First-principles data

formula  symmetry  case  theory  remark  result  expt.
Cs4KRb3Te4  P-43m  -  r²SCAN  doubtful  hole conductivity effective mass (directional harmonic mean) 2.252 m0  -
amorphous Ti61La31Si8 oxide  -  -  r²SCAN  a learned potential made the glass  low-frequency dielectric constant 21.908  -
NaCl-type TbN(100) covered by cubic Mg2Sn(111)  -  -  r2SCAN+rVV10 with HSE06 band edges  4f levels left out  ΔE_v (Mg2Sn relative to TbN) 1.22 eV; ΔE_c (Mg2Sn relative to TbN) 0.537 eV  -
Ba11In6O3  #140  (1 1 0) face, terminated by half a plane of Ba over Ba6O4  r²SCAN  -  workfunction 2.26 eV  -
BBa2ClO3  #164  -  r²SCAN  -  EFG V_zz (B) 2.68 ×10²¹ V/m²; B-site field-gradient asymmetry parameter 0.00; B NQCC (absolute value) 2.63 MHz; maximum boron nuclear quadrupole resonance (NQR) frequency 1.32 MHz; EFG V_zz (O) -4.96 ×10²¹ V/m²; O-site field-gradient asymmetry parameter 0.81  -
Pb3Se5Sn2  #139  -0.5% biaxial strain in the (001) plane  MACE-MPA-0 (machine-learned potential)  -  cell volume per atom 29.0 Å³/atom  -
cubic InAs(110) covered by tetragonal ZnSnAs2(110)  -  -  r2SCAN+rVV10  not checked against measurements  ΔE_v (ZnSnAs2 relative to InAs) 0.13 eV; ΔE_c (ZnSnAs2 relative to InAs) 0.37 eV  -
Ca8SbAs5  I-4  -  r2SCAN+rVV10  -  resistivity × MFP, worst axis 36.3 ×10⁻¹⁶ Ω m²  -
FH4Li5  #166  -  HSE  -  calculated lowest direct bandgap 4.713 eV  -
CsF7Pb2Rb2  #12  -  HSE  -  calculated electronic band gap 4.56 eV  -
InNi2PaPr  #65  -  r²SCAN  -  shear modulus of elasticity 35 GPa; Young's modulus E 95 GPa  -
La2O6SnTi  #14  -  r²SCAN  -  CBM effective mass 0.73 m0  -
Ag3B6IO10  #62  -  r2SCAN shifted to the HSE06 gap  -  refractive index n along [100] at λ = 589 nm 1.83; refractive index for 589 nm light polarised parallel to the b-axis 1.79; n_c(589 nm) 1.80  -
NaO2Y  #194  -2% uniaxial strain along [11-20]  DSH  -  calculated lowest direct bandgap 7.430 eV  -
PCl3  Pnma  -  r2SCAN+rVV10  -  single-crystal elastic constant C44 5.4 GPa; single-crystal elastic constant C55 3.0 GPa; single-crystal elastic constant C66 5.1 GPa  -
Zn2MnPN4  I-42m  -  r²SCAN  -  formation energy -0.51 eV per atom  -
AlLiS2  #115  -  B3LYP  -  calculated lowest direct bandgap 4.906 eV  -
C10H9ClN2O6  P-1  -  HSE  -  calculated electronic band gap 3.90 eV  -
RuSb2Ti6  #189  -  r²SCAN  -  average Bader volume per Ti atom 12.6 Å³; average Bader volume per Ru atom 26.7 Å³; average Bader volume per Sb atom 29.3 Å³  -
AlPtZr4  #97  -  r²SCAN  -  absorption cross section per unit volume of a small sphere in water from 400 to 700 nm 17 μm²/μm³; absorption cross section per unit volume of a small sphere in water from 700 to 1350 nm 4.1 μm²/μm³  -
HfSe3  P21/m  As on Se's site, site 2e at 0.61 0.25 0.83  r2SCAN+rVV10 with HSE06 band edges  -  zero-phonon line (ZPL) for hole capture at q = -1 0.52 eV; Franck–Condon shift for hole capture at charge -1 0.16 eV; mean phonon energy ħω for hole capture at q = -1 16 meV; Huang–Rhys factor S (lower bound, hole capture, q = -1) 9.5; classical barrier height E_b for nonradiative h⁺ capture at q = -1 0.21 eV; PL band maximum ħω_max for radiative capture of a VBM hole in charge state -1 0.36 eV  -
LiInP  P-3m1  -  HSE  -  net magnetization 0.00 μ_B/atom  -
Na2PRb  #59  -  GGA-PBEsol  -  VRH shear modulus G 9.81 GPa; E_Hill 24.72 GPa; VRH Poisson's ratio 0.260; polycrystalline longitudinal elastic wave velocity v_l 3.624 km/s; polycrystalline transverse sound velocity 2.063 km/s  -
Ga2PtRhSr  #119  -  r²SCAN  -  ε_2 at 3 eV excluding the intraband (Drude) term 8.0; ε_2 at 5 eV excluding the intraband (Drude) term 4.6  -
Sc6SbAs3S2  C2/m  -  r²SCAN  -  plasma energy ħω_p 3.89 eV; root-mean-square Fermi velocity 6.22 ×10⁵ m/s; figure of merit ρ_0λ 20.9 ×10⁻¹⁶ Ω m²; smallest principal plasma frequency 3.76 eV; maximum Drude plasma frequency 4.01 eV; ρλ product along the best axis 20.0 ×10⁻¹⁶ Ω m²  -
F4KRb2Tl  #10  -  r²SCAN  -  energy above the hull (EAH) 17 meV/atom; E_coh per atom 3.61 eV per atom; density ρ 4.78 g/cm3; heat of formation with spin-orbit effects included -2.598 eV per atom  -
Li2O  #136  -  r²SCAN  -  E(VB) − E(VB−1) 0.38 eV  -
CsLiF2  C2/c  -  r²SCAN  -  single-crystal elastic constant C46 0.0 GPa  -
HfN  P63/mmc  -  HISS  -  cell volume per atom 11.5 Å³/atom  HfN (Fm-3m): volume 11.53 Å³/atom (diffraction)
Ba2O4Si  #11  -  HSE  -  calculated electronic band gap 6.13 eV  -
Cu3S3TeV  #160  -  r²SCAN  -  shear modulus of elasticity 27.3 GPa; Young's modulus E 68.1 GPa; negative ratio of transverse to axial strain 0.25; density ρ 4.64 g/cm3; bulk modulus B 44.9 GPa; universal elastic anisotropy (A_U) 0.20  -
Cd5SSe3Te  #107  -  PET-OMAD-S (machine-learned potential)  without LO-TO splitting  highest Γ-point phonon frequency 236 1/cm  -